Computed values

NiPdF4 [P21] / r2SCAN+U / ρ: 5.51 g/cm3 / energy relative to competing phases: 40 meV atom⁻¹
Ni2Th7O12 [I4/mmm, #139], neutral O vacancy (VO), O-rich regime / r2SCAN / formation energy: 6.76 eV
CsTlRuF6 [F-43m, #216] / PBEsol (remark: doubtful: the average over energy may be far from the value at the Fermi level itself, and can even change the other way) / near-Fermi-level density of states (DOS, window half-width ≈ 0.2 eV): 0.903 states/eV per atom
YbCl2 [Pbca, #61] / MS2 / lattice parameter a: 6.627 angstrom / unit-cell parameter b: 12.960 angstrom / lattice parameter c: 6.853 angstrom [measured: a = 6.7, b = 13.18, c = 6.96 Å (diffraction, on the paper's own axes)]
K3Fe(CN)6 [P2_1/c, #14] / r2SCAN / Bader partial charge averaged over K sites: 0.89 e / Bader partial charge averaged over Fe sites: 1.22 e / Bader partial charge averaged over C sites: 0.82 e / Bader partial charge averaged over N sites: -1.46 e
Cs3NaBe2H8 [P-3m1, #164] / r2SCAN / m* of holes parallel to the (001) plane: 6.7 m_e / effective hole mass along the crystallographic c axis: 0.81 m_e
CaBi2O6 [P-31m, #162], at T = 300 K / r2SCAN / κL ∥ a (within one 100 nm grain): 5.4 W m-1 K-1 / lattice thermal conductivity along the b axis within a single 100 nm grain: 5.4 W m-1 K-1 / lattice thermal conductivity along the c axis within a single 100 nm grain: 2.7 W m-1 K-1
interfacial Pb_Ge or Pb_Si defect in the Si0.5Ge0.5/Si(110) heterostructure, sheet concentration of 1.19×10¹⁴ atoms/cm² / r2SCAN (remark: the alloy is an ordered stand-in) / impurity energy at the interface relative to the Si interior: -0.01 eV / segregation energy from bulk Si0.5Ge0.5: -0.02 eV / site energy inside Si0.5Ge0.5 with respect to that inside Si: 0.01 eV / shift in band alignment of Si0.5Ge0.5 with respect to silicon: -0.01 eV